Simulation summary

Calculations on a sheet of Zr3TaSe8 with DFT-HSE06 yield a DOS within ~0.4 eV of E_F of 0.275 states/eV per atom.

Calculations on GaCoLa2 in Cmcm, No. 63 with DFT-r2SCAN yield a V_zz at the Co nucleus of 4.98 ×10²¹ V/m², a (V_xx − V_yy)/V_zz at the Co site of 0.04, a Co quadrupolar coupling constant C_Q (absolute value) of 50.6 MHz, a highest-frequency Co NQR line of 10.8 MHz, a V_zz at the Ga nucleus of -6.01 ×10²¹ V/m² and a (V_xx − V_yy)/V_zz at the Ga site of 0.81.

Calculations on Sr2SnGe2 in P4/mbm with DFT-r2SCAN yield a bulk modulus K of 43 GPa.

Calculations on interstitial Si in wollastonite (calcium metasilicate) in P-1, No. 2 with r2SCAN with HSE06 band edges yield a 300 K emission peak width (FWHM) for capture of a CBM electron by the +4 charge state of 0.78 eV.

With DFT-r2SCAN, we obtain for Na2H2Te in C2/c, No. 15 a n(H 1s) per atom summed over filled states of 1.0, a H 1s-band center vs. VBM (occupied states) of -6.44 eV, a n(Te 5s) per atom summed over filled states of 1.8, a Te 5s-band center vs. VBM (occupied states) of -9.13 eV, a n(Te 5p) per atom summed over filled states of 5.3 and a Te 5p-band center vs. VBM (occupied states) of -0.60 eV.

With DFT-r2SCAN, we obtain for Hf2ZrNi4Sb4 in I-42m an energy separation ΔE to the next valence band of 0.00 eV.

Calculations on C11H21NO4 in P21, No. 4 with r2SCAN+rVV10 yield a n(C 2p) per atom summed over filled states of 2.8, a C 2p-band center vs. VBM (occupied states) of -4.64 eV, a n(H 1s) per atom summed over filled states of 0.7, a H 1s-band center vs. VBM (occupied states) of -4.66 eV, a n(O 2p) per atom summed over filled states of 4.7 and an O 2p-band center vs. VBM (occupied states) of -3.54 eV.

With DFT-r2SCAN, we obtain for the (2 1 1) facet of Ga4Pt13Y6 in Im-3m, No. 229 (half a layer of Ga termination above Y) a change in distance of the outermost Ga atoms from the slab midplane on relaxation of -0.15 Å.

Calculations on In2Ni9La in P4/mbm, No. 127 with DFT-r2SCAN yield an enthalpy of formation of -0.20 eV per atom.

With DFT-r2SCAN, we obtain for the (111) surface of B2 PdAl in Pm-3m a specific surface energy of 1.56 J/m2.

Calculations on C10H10Cl2HgN6O2 in P-1, No. 2 (under 0.5 GPa) with r2SCAN+rVV10+SOC yield a volume of 10.4 Å^3/atom. Experiment gives C10H10Cl2HgN6O2 (P-1) at ambient pressure a volume of 11.54 Å³/atom (298 K, diffraction).

Calculations on C12H12Br3N2Sb in P-1, No. 2 with r2SCAN+rVV10 yield a bulk modulus K of 15 GPa.